r²SCAN run on Y₂Rh₂Si [C2/c, monoclinic], (111̄) face finished: γ_surf = 1.34 J/m^2
r²SCAN run on Ti₂NbSn [Fm3̄m, cubic], (110) face finished: γ_surf = 1.79 J/m^2
optPBE-vdW run on WRuNi2 [I4/mmm], (100) surface, 5.4 Å film (remark: doubtful: it includes the strain energy of another functional's geometry) finished: γ_surf = 2.93 J/m^2
r²SCAN run on NdHfSbO₆ [P312, trigonal], (101̄1) face finished: γ_surf = 1.12 J/m^2
r²SCAN run on Co₃CuAl₄ [Im3̄m, cubic], (321) face finished: γ_surf = 2.22 J/m^2
r²SCAN+rVV10 run on Al₂BiP [I4̄2d, tetragonal], (102) face finished: γ_surf = 0.79 J/m^2
r²SCAN run on GaO [Pnnm, orthorhombic], (210) face finished: γ_surf = 1.10 J/m^2
SevenNet-0 (machine-learned potential) run on SrCa₂Al [P4mm, tetragonal], (110) face, 5.4 Å film finished: γ_surf = 0.26 J/m^2
r²SCAN+rVV10 run on Ba₃MgO [Pm3̄m, cubic], (110) face, terminated by half a layer of Ba, with BaMgO beneath finished: γ_surf = 0.57 J/m^2
r²SCAN+rVV10 run on HfTi₂N₂ [Immm, orthorhombic], (010) face finished: γ_surf = 2.20 J/m^2
r²SCAN run on Mg₇Zr [I4/mmm, tetragonal], (101) face, terminated by half a layer of Mg, with Mg, Mg, Mg and Zr beneath finished: γ_surf = 1.07 J/m^2
GGA-PBEsol run on Sc₂MnRh₃ [P3̄m1, trigonal], (112̄0) face, 8.8 Å film finished: γ_surf = 1.96 J/m^2
LDA run on TiRhAs [F4̄3m, cubic], (110) face, 6.2 Å film (remark: doubtful: it includes the strain energy of another functional's geometry) finished: γ_surf = 2.07 J/m^2
r²SCAN run on LiPt₂Al [P4/mmm, tetragonal], (001) face finished: γ_surf = 1.73 J/m^2
r²SCAN run on Pt [Fm-3m], (331) surface finished: γ_surf = 1.90 J/m^2 [lab value: Pt (Fm-3m): mean surface energy 2.49 J/m² (by extrapolating the liquid's surface tension to 0 K)]
r²SCAN run on CaFe₄Sb₁₂ skutterudite, (110) face finished: γ_surf = 0.76 J/m^2
r²SCAN+rVV10 run on ZrSn2N4 [Imma], (100) surface finished: γ_surf = 2.05 J/m^2
r²SCAN run on double perovskite Sr₂FeMoO₆ [I4/m, tetragonal], (101) face, terminated by half a layer of Fe, with O beneath finished: γ_surf = 1.11 J/m^2
r²SCAN+D4+SOC run on GaAlAsSb [Pmm2, orthorhombic], (010) face, 14.6 Å film (remark: doubtful: it includes the strain energy of another functional's geometry) finished: γ_surf = 0.76 J/m^2
r²SCAN run on TiNb₃C₄ [Cmmm, orthorhombic], (201) face finished: γ_surf = 1.63 J/m^2
r²SCAN+rVV10 run on Bi₂PTe₃IBr₂ [Cm, monoclinic], (001) face finished: γ_surf = 0.15 J/m^2
r²SCAN run on monoclinic fergusonite LuNbO₄, (110) face, LuO-terminated, with O beneath finished: γ_surf = 1.26 J/m^2
r²SCAN run on TiMn₂B₄ [Immm, orthorhombic], (114) face finished: γ_surf = 2.96 J/m^2
GGA-PBEsol run on In₄GeS₃ [I4/mmm, tetragonal], (100) face, 5.6 Å film finished: γ_surf = 0.32 J/m^2
r²SCAN run on LaSiP₃ [Pna2₁, orthorhombic], (100) face finished: γ_surf = 0.67 J/m^2
r²SCAN+rVV10 run on Tl₂HfSe₃ [P2₁/m, monoclinic], (100) face, Tl-terminated, with Se beneath finished: γ_surf = 0.28 J/m^2
r²SCAN run on Sc₃Ag₄Al₄ [Immm, orthorhombic], (110) face finished: γ_surf = 1.33 J/m^2
r²SCAN+U run on MgNi₂F₆ [P3̄1m, trigonal], (101̄2) face finished: γ_surf = 0.86 J/m^2
WC run on Rh₃Sn [Pm3̄m, cubic], (111) face, 9.0 Å film (remark: doubtful: it includes the strain energy of another functional's geometry) finished: γ_surf = 1.53 J/m^2
LDA run on BaZnSe2 [P42/m], (101) surface, 8.5 Å film (remark: doubtful: it includes the strain energy of another functional's geometry) finished: γ_surf = 0.47 J/m^2
HISS+SOC run on AuRhO2 [P63/mmc], (10-10) surface, 10.6 Å film (remark: doubtful: it includes the strain energy of another functional's geometry) finished: γ_surf = 1.26 J/m^2
r²SCAN+rVV10 run on Cs₃HgCl₅ [Pnma, orthorhombic], (010) face, Cs-terminated, with Cl beneath finished: γ_surf = 0.28 J/m^2